Computed values

formula  symmetry  case  theory  remark  result  experimental value
Ni2Al3  I4/mmm  -  PBEsol+DMFT  -  largest lasting moment of a d shell in the paramagnet 0.021 μB; largest instantaneous moment of a d shell 0.928 μB; mass enhancement of the quasiparticles 1.106  -
monoclinic CaO₆Sr₂W  -  -  BLYP  -  lattice constant a 5.849 Å; lattice constant b 5.994 Å; lattice constant c 10.192 Å; cell angle β 125.14 degrees  a = 5.77, b = 5.854 Å (powder X-ray diffraction, on the paper's own axes)
fluorite-type NbH2  Fm-3m  -  DFT-r2SCAN  -  formation energy -0.3 eV per atom  -
triclinic C₁₃H₁₅N₃O₂  P1̄  -  r2SCAN+rVV10  -  electrons per atom (filled shells, C 2p) 2.7; band centre from the valence band top (filled shells, C 2p) -5.41 eV; electrons per atom (filled shells, H 1s) 0.6; band centre from the valence band top (filled shells, H 1s) -6.03 eV; electrons per atom (filled shells, O 2p) 4.4; band centre from the valence band top (filled shells, O 2p) -4.70 eV  -
amorphous Sr41Si38Al21 oxide  -  -  DFT-HSE06  a learned potential made the glass  theoretical gap with tail states 5.184 eV  -
NaB15  Imma  -  BEEF-vdW  -  lattice constant a 5.848 Å; lattice constant b 10.293 Å; lattice constant c 8.439 Å  a = 5.847, b = 10.298, c = 8.415 Å (diffraction, on the paper's own axes)
trigonal CaGeO₆Se  P3̄1c  at 600 kelvin  DFT-r2SCAN  -  median speed (heat carriers along the best direction) 3.1 km/s; median lifetime (heat carriers along the best direction) 4.1 ps  -
AgPN2  I-42d  holes  HSE06 with spin–orbit coupling  -  Seebeck coefficient at 300 K (doping 1e+18 per cm³) 604 μV/K; Seebeck coefficient at 300 K (doping 1e+19 per cm³) 407 μV/K; Seebeck coefficient at 300 K (doping 1e+20 per cm³) 222 μV/K; Seebeck coefficient at 300 K (doping 1e+21 per cm³) 113 μV/K  -
ThZr2F12  C2/m  -  r2SCAN shifted to the HSE06 gap  -  refractive index at 589 nm (along a) 1.57; refractive index at 589 nm (along b) 1.58; refractive index at 589 nm (perpendicular to the ab plane) 1.58  -
monoclinic C₃Ce₂Mo₂  C2/m  -  DFT-r2SCAN  -  mean interband ε2 from 800 to 2500 nm 36  -
ZrTiPdAg  P4mm  -  DFT-r2SCAN  -  resistivity times mean free path along worst axis 25.2 ×10⁻¹⁶ Ω m²  -
orthorhombic CdCs₂Ge₃S₈  P2₁2₁2₁  -  MS2  -  theoretical least direct gap 2.94 eV  band gap 3.38 eV (orthorhombic)
tetragonal Pd₂Ti₂Zn  P4/mbm  -  DFT-r2SCAN  -  colour CIELAB (L*) 83; colour CIELAB (a*) -3; colour CIELAB (b*) 7; colour CIELAB (C*) 7  -
La6SbTe3S2  C2/m  -  r2SCAN+rVV10  -  mean interband ε2 from 800 to 2500 nm 17  -
AgScTe2  P-3m1  -  r2SCAN+rVV10 shifted to the HSE06 gap  -  refractive index at 589 nm (across c) 4.98; refractive index at 589 nm (along c) 3.78  -
antiperovskite IrMn₃N  -  -  DFT-r2SCAN  -  reflectance (450 nm) 54 %; reflectance (550 nm) 53 %; reflectance (633 nm) 53 %; reflectance (650 nm) 53 %  -
monoclinic Ag₂F₈Rh  C2/m  -  SevenNet-0 (machine-learned potential)  -  formation energy -1.3 eV per atom  -
hexagonal HgPbYb  P6₃/mmc  -  DFT-r2SCAN  -  colour CIELAB (L*) 83; colour CIELAB (a*) 0.00; colour CIELAB (b*) 1; colour CIELAB (C*) 1  -
GaSb  -  -  DFT-HSE06  -  theoretical least direct gap 0.87 eV; theoretical band gap with spin-orbit coupling 0.63 eV; theoretical least direct gap with spin-orbit coupling 0.63 eV  band gap 0.7 eV (ZnS type, 298 K), band gap 0.7 eV (zincblende, 300 K)
hexagonal AuSb₂Y₆  P6̄2m  -  r2SCAN+rVV10  -  states at Fermi level with spin-orbit coupling 0.62 per eV per atom  -
monoclinic O₅SiTiV  C2/c  -  r2SCAN+U  -  shear modulus 101 GPa; Young's modulus 256 GPa  -
monoclinic PS₃Sc₆  P2₁/m  -  DFT-r2SCAN  -  mean Bader basin volume (Sc) 14.7 Å³; mean Bader basin volume (P) 28.0 Å³; mean Bader basin volume (S) 25.5 Å³  -
tetragonal CeNiSi  I4₁md  -  DFT-HSE06  -  theoretical band gap 0.0 eV  -
Mg2CdN2  C2/m  -  DFT-r2SCAN  -  lowest optical phonon at the zone centre (negative if imaginary) 64.59 cm⁻¹  -